Simulation summary

Within r2SCAN, Sr2CuO3 (distrontium cuprate) (space group Immm, #71) (+2% (010) biaxial strain) is found to have a cell parameter a of 3.580 Å, a b-axis lattice constant of 3.880 Å, a c-axis length of 12.84 Å, a D_calc of 5.340 g/cm^3, a mean nearest-neighbor separation of 2.160 Å and a shortest Cu–neighbor distance in the first coordination shell of 1.940 Å. Experimentally, Sr2CuO3 (Immm) has a = 3.503, b = 3.916, c = 12.716 Å (diffraction, on the paper's own axes).
Sr3CaAg4 (space group Pm) was studied in r2SCAN, where its Bader partial charge averaged over Sr sites equals 1.29 e, its Bader partial charge averaged over Ca sites equals 1.34 e and its Bader partial charge averaged over Ag sites equals -1.30 e.
Within r2SCAN, quartz-type boron phosphate (at 600 kelvin) is found to have an intragrain lattice thermal conductivity along a for a grain size of 100 nm of 4.4 W/mK, a grain-interior phonon thermal conductivity parallel to b at 100 nm grain size of 4.4 W/mK and a c-axis lattice thermal conductivity of a single 100 nm grain of 7.4 W/mK.
Within r2SCAN, the (10-2) surface of RbNb3Se3 (space group P21/m, #11) is found to have an electron work function of 3.74 eV.
Within r2SCAN, BaMn2O4(O2)2 (space group Fddd, #70) is found to have a ratio of bulk modulus to shear modulus of 1.94, a longitudinal wave speed cL of 4.68 km s⁻¹, a transverse elastic wave velocity vt of 2.59 km s⁻¹, an average sound speed v_avg of 2.89 km s⁻¹, a Debye temperature of 362 K and a κ_min of 0.97 W/mK.
Ti2RuIr (space group Fm-3m, #225) was studied in RPA@r2SCAN, where its formation energy per atom equals -0.79 eV atom⁻¹.
Within PET-OMat-S (machine-learned potential), a neutral vacancy on the C sublattice (next to 3 Mo and 3 Ta) in TaNbMo2C2 (space group P3m1, #156) (24-atom supercell, referenced to the pure elements) is found to have a defect formation energy of 2.07 eV.
Within r2SCAN+U, CaMg14CoO16 (space group P4/mmm, #123) is found to have a shear modulus G of 124 GPa, a Young modulus of 296 GPa, a Poisson ratio of 0.20, a D_calc of 3.74 g/cm^3, a K of 162 GPa and a Ranganathan–Ostoja-Starzewski anisotropy index of 0.11.
Be2HgP2 (space group P-3m1, #164) was studied in r2SCAN+rVV10, where its V/N equals 15.4 Å^3/atom.
Within HSE12, CaIn2TiO6 (space group R3, #146) is found to have a calculated energy gap of 4.78 eV.
Within r2SCAN+U, Na2Co(HPO3)2 (space group P212121, #19) is found to have a conduction-band effective mass along b of 31 m₀.
Within r2SCAN+rVV10, RbNa2SmI6 (space group R3) is found to have a Sm–I nearest-neighbor distance of 3.09 Å, a Na–I nearest-neighbor distance of 3.13 Å and a Rb–I nearest-neighbor distance of 3.51 Å.